Laboratory data

Experiment gives EuPO4 (P21/c, 24 atoms per cell, diffraction) a cell volume V of 281.6 Å³.
Experiment gives TiNiSn (half-Heusler, F-43m, 12 atoms per cell) a cell volume V of 209.6 Å³.